Q: What does r2SCAN+rVV10 give for ilmenite CdTiO3 [R-3]?
A: The computed VBM–CBM gap is 3.52 eV.
In the lab, CdTiO3 (R-3) shows a band gap of 4.0 eV (film, 151.04 nm, UV-Vis transmission).

Task: estimate the an optimally tuned hybrid with spin-orbit coupling result for orthorhombic rubidium oxalate (Rb₂C₂O₄) [Pbam].
Answer: computed VBM–CBM gap 7.26 eV

Q: What does r2SCAN+rVV10 give for rhombohedral BiAlTe₃ [R3m]?
A: The computed VBM–CBM gap is 1.09 eV.

Task: estimate the HSE06 result for monoclinic KNaAu₂Se₂ [P2₁/m].
Answer: computed VBM–CBM gap 2.87 eV

Q: What does r2SCAN+U+rVV10 give for triclinic BiMnVO₅ [P1̄]?
A: The computed VBM–CBM gap is 2.04 eV.
In the lab, it shows a band gap of 1.8 eV (powder, diffuse reflectance).

Task: estimate the HSE06 result for rhombohedral silver tantalate (AgTaO₃) [R3̄c].
Answer: computed VBM–CBM gap 3.39 eV

Q: What does HSE06 give for rhombohedral K₂GeTeO₆ [R3]?
A: The computed VBM–CBM gap is 4.79 eV.

Task: estimate the revTPSS result for orthorhombic WMoO₅ [Amm2] (+1.2% biaxial strain parallel to (001)).
Answer: computed VBM–CBM gap 0.00 eV